With r2SCAN, we obtain for the (0 1 0) facet of ZrSSe (Pnma) (3.8 Å film) a surface electron affinity of 4.53 eV. With r2SCAN + SOC, we obtain for electrons in Li8SiO6 (P63cm) a highest power factor over relaxation time (300 K) of 3.2 ×10¹⁰ W/(m K² s) and a highest power factor over relaxation time (900 K) of 17 ×10¹⁰ W/(m K² s). Calculations on Li2ScMnSe4 (P2/m) with PET-OMat-S (machine-learned potential) yield a volume of 19.9 Å³ per atom. Calculations on N on Ga's site in wurtzite GaN (P63mc) with r2SCAN with HSE06 band edges yield a zero phonon line (hole capture at charge 0) of 1.94 eV, a relaxation energy (hole capture at charge 0) of 0.50 eV, a mean phonon energy (hole capture at charge 0) of 60 meV, a lower bound on the Huang Rhys factor (hole capture at charge 0) of 8.4, a classical barrier to nonradiative capture (hole capture at charge 0) of 1.04 eV and an emission peak if radiative (hole capture at charge 0) of 1.44 eV. With r2SCAN, we obtain for HfAu5 (Cmmm) a wavelength (dip in reflectance) of 420 nm and a reflectance (dip in reflectance) of 39 %. With r2SCAN, we obtain for NaLiHfO3 (C2/c) an energy above hull of 22 meV/atom, a cohesive energy of 5.83 eV/atom, a density of 6.36 g/cm³ and a formation energy with spin-orbit coupling of -2.904 eV/atom. In the lab, AgTaS3 (Cmcm) shows a volume of 18.39 Å³/atom (diffraction). Calculations on AgTaS3 (Cmcm) with r2SCAN yield a volume of 18.6 Å³ per atom. Calculations on Sr8Mg2Au (C2/m) with r2SCAN yield a volume of 42.9 Å³ per atom. With r2SCAN+rVV10, we obtain for IrBrCl2 (Cm) an energy above hull of 13 meV/atom, a cohesive energy of 3.55 eV/atom, a density of 5.97 g/cm³ and a formation energy with spin-orbit coupling of -0.635 eV/atom. Calculations on Ba2V3O9 (P21) with HSE06 yield an electronic permittivity of 3.60, a refractive index of 1.90, a birefringence of 0.097, a reflectance below the gap of 0.096 and an electronic polarisability of 23.2 Å³ per formula unit. With r2SCAN, we obtain for titanite (CaTiSiO5) (C2/c) a mean Bader charge (Ca) of 1.64 e, a mean Bader charge (Ti) of 2.40 e, a mean Bader charge (Si) of 3.31 e and a mean Bader charge (O) of -1.47 e. With HSE06, we obtain for Ca3PbF8 (Pm-3m) (+1.6% biaxial strain in the (001) plane, other dimensions held) a calculated smallest direct gap of 7.023 eV. With r2SCAN, we obtain for Sr2PdAu3Zn4 (P-4m2) a resistivity times mean free path along worst axis of 28.8 ×10⁻¹⁶ Ω m². Calculations on AgH2OCl (Pmma) with DD-r2SCANH yield a calculated smallest direct gap of 4.326 eV and a median energy of the optical transitions of 11.94 eV. Calculations on DyScO2Se (P21/m) with r2SCAN shifted to the HSE06 gap yield a refractive index at long wavelengths of 2.28, an electronic permittivity of 5.21, a refractive index at 589 nm of 2.38, a birefringence at long wavelengths of 0.138, a birefringence at 589 nm of 0.171 and a Abbe number of 18. With HSE06, we obtain for Er2Cu2O5 (Pna21) (remark: 4f levels left out) a calculated least direct gap of 3.65 eV.